Experimentally, LiInO2 (I41/amd) has a band gap of 4.0 eV (tetragonal, powder, UV-vis diffuse reflectance). G0W0 with spin-orbit coupling gives α-LiFeO2-type LiInO2 a calculated energy gap of 3.92 eV. r2SCAN+U predicts that RbBa2PuI8 (P2/m) has a mean Rb Bader volume of 30.4 Å3, a mean Ba Bader volume of 30.8 Å3, a mean Pu Bader volume of 23.3 Å3 and a mean I Bader volume of 59.5 Å3. r2SCAN meta-GGA gives FeRhPd (P4/nmm) a density of states within about 0.2 eV of the Fermi energy of 0.942 states/eV per atom, a near-E_F spin polarization of -15.53 % and a largest single-site spin moment (m_max) of 3.183 μ_B. r2SCAN+rVV10 predicts that monoclinic tantalum sulfide (TaS4) (C2/c) (T = 600 K) has a frequency at 50% cumulative lattice thermal conductivity of 37 cm^-1 and a frequency at 90% cumulative lattice thermal conductivity of 103 cm^-1. r2SCAN+rVV10 predicts that C4H13N3NiO6V2 (P-1) has an in-plane m_e* of 10 m_0, an electron density-of-states effective mass of 10 m_0, an effective density of states in the conduction band at 300 K of 7.9e+20 per cm³, an energy difference from the first conduction band to the next with the same spin of 0.00 eV, an energy separation to the opposite-spin conduction band minimum of 0.02 eV and a hole effective mass of 22 m_0. r2SCAN+rVV10 gives Sr4Ga2Bi5 (P2/m) an imaginary dielectric function ε_2 (interband only) at 0.5 eV of 52, an imaginary dielectric function ε_2 (interband only) at 0.75 eV of 38, an imaginary dielectric function ε_2 (interband only) at 1 eV of 20, an imaginary dielectric function ε_2 (interband only) at 1.25 eV of 15, an imaginary dielectric function ε_2 (interband only) at 1.5 eV of 16 and an imaginary dielectric function ε_2 (interband only) at 2 eV of 14. r2SCAN+U+rVV10 shifted to the HSE06 gap predicts that cubic cesium lead nickel chloride (Cs2PbNiCl6) (Fm-3m) has a lowest photon energy with direct absorption coefficient α_dir ≥ 10 μm⁻¹ of 3.60 eV, a 589 nm absorption coefficient due to k-conserving transitions of 0.00 per μm and an ideal PCE at 0.5 μm absorber thickness (direct transitions only) of 1.3 %. r2SCAN meta-GGA predicts that C36 MgNi2 has a bare Drude plasma energy of 3.48 eV, a minimum unscreened ħω_p over polarizations of 2.29 eV, a lowest plasmon frequency of 11.37 eV, a −Re(ε)/Im(ε) at a wavelength of 633 nm of 0.60, a percentage of solar radiation absorbed by an opaque slab of 33 % and a T_vis of a 10 nm film of 27 %. HSE06 + SOC predicts that electrons in BaNpO4(OH)·H2O (P-1) (remark: The electrons are so heavy that they may hop rather than move in bands, which the calculation assumes) has a 300 K Seebeck coefficient when doped to 1e+18 carriers per cubic centimeter of -771 uV/K, a 300 K Seebeck coefficient when doped to 1e+19 carriers per cubic centimeter of -573 uV/K, a 300 K Seebeck coefficient when doped to 1e+20 carriers per cubic centimeter of -373 uV/K and a 300 K Seebeck coefficient when doped to 1e+21 carriers per cubic centimeter of -166 uV/K. Experiment gives AlOCl (Pmmn) a formation enthalpy of -794.8 kJ/mol, or -2.746 eV/atom (powder, 298 K, solution calorimetry). revPBE gives AlOCl (Pmmn) (remark: it relaxed far from the starting structure) a ΔE_f of -2.22 eV atom⁻¹. r2SCAN meta-GGA predicts that CoAg3Al6 (P3m1) has a ΔE_f of -0.11 eV atom⁻¹. r2SCAN+U predicts that tetragonal gallium vanadium molybdenum oxide (GaVMoO6) (P42nm) has a density ρ of 5.59 g/cm³. GGA-PBEsol gives orthorhombic Al3NPAs (Imm2) ([010] axis strained uniaxially by +0.5%) a strain-induced change in total energy of 0.173 meV/atom and a σ_uniaxial (tensile > 0) of 0.665 GPa. HSE06 hybrid DFT predicts that the (21-30) surface of MgZn7O8 (P3m1) (ending in half a plane of Zn2O2 over half a plane of Zn2O2, half a plane of Zn2O2, MgO (out of MgZnO2) and Zn2O2, from the bulk band edges) has a surface EA of 4.25 eV. r2SCAN with HSE06 band edges gives a H interstitial (H_{i}) in orthorhombic Sr2BN2F (Pnma) (under the most favorable growth conditions for the defect) a defect formation energy E^f for a mid-gap Fermi level of 1.23 eV. r2SCAN meta-GGA predicts that tetragonal intermetallic MnAu4 (I4/m) has a stiffness matrix element C11 of 176 GPa, a stiffness matrix element C12 of 117 GPa, a stiffness matrix element C13 of 131 GPa, a stiffness matrix element C33 of 165 GPa, a stiffness matrix element C44 of 48.4 GPa and a stiffness matrix element C66 of 29.8 GPa. r2SCAN meta-GGA predicts that monoclinic rubidium potassium ruthenium oxide (Rb2K2RuO4) (C2/m) has an O 2p electron count per atom (filled states) of 5.0 and a centroid of the occupied O 2p PDOS (E_VBM = 0) of -2.55 eV. r2SCAN shifted to the HSE06 gap predicts that tetragonal Li2AgPO4 (I-42m) has a refractive index extrapolated to infinite wavelength of 1.70, an ion-clamped dielectric constant of 2.90, a 589 nm refractive index of 1.72, an optical anisotropy Δn in the long-wavelength limit of 0.007, a birefringence Δn at 589 nm of 0.008 and an Abbe number (ν_d) of 57. r2SCAN + SOC predicts that orthorhombic calcium tin selenide (CaSn2Se3) (Immm) (remark: The undoped crystal's own electrons and holes change the coefficient by 10 μV/K or more up to 10¹⁹ per cm³ at 900 K, and the second set's often at heavier doping and lower temperature too. Those values hang on the gap, and on giving electrons and holes the same relaxation time. r2SCAN usually makes a gap too narrow. HSE06 gives these bands a gap of 0.72 eV) has an intrinsic conductivity per unit relaxation time (σ/τ) at T = 300 K of 3.7e-05 ×10¹⁸ per Ω m s, an intrinsic conductivity per unit relaxation time (σ/τ) at T = 600 K of 0.025 ×10¹⁸ per Ω m s and an intrinsic conductivity per unit relaxation time (σ/τ) at T = 900 K of 0.30 ×10¹⁸ per Ω m s. As measured, CeCo4B (P6/mmm) has a saturation moment per atom of 0.183 μB (CeCo4B type). r2SCAN + SOC predicts that CeCo4B (P6/mmm) has a spin magnetization μ₀M of 0.52 T. r2SCAN+U+rVV10 predicts that Cs2WCl4F2 (C2/m) has a largest magnetic moment from the spin density integrated over an atomic sphere of 0.87 μ_B. PBEsol+D3(BJ) gives rhombohedral H6S2IBr (R3m) (remark: doubtful: it relaxed to a cell whose proportions differ from the given one's by over 8%) a ΔE_f of -0.37 eV atom⁻¹. r2SCAN meta-GGA predicts that monoclinic intermetallic Zr2Pd3Au2 (C2/m) (remark: metallic, and in good metals electrons carry most of the heat) has a Pugh's ratio B/G of 2.77, a longitudinal sound velocity of 4.53 km/s, a shear-wave speed c_s of 2.24 km/s, an average elastic wave velocity v_m of 2.51 km/s, a θ_D of 290 K and a glass limit of κ_lat of 0.75 W m-1 K-1. r2SCAN meta-GGA gives monoclinic barium silver americium sulfide (Ba2Ag5AmS6) (C2/m) a worst-axis ρ_0λ of 617 ×10⁻¹⁶ Ω m² and a charge-current spin polarization P_j of 100 %.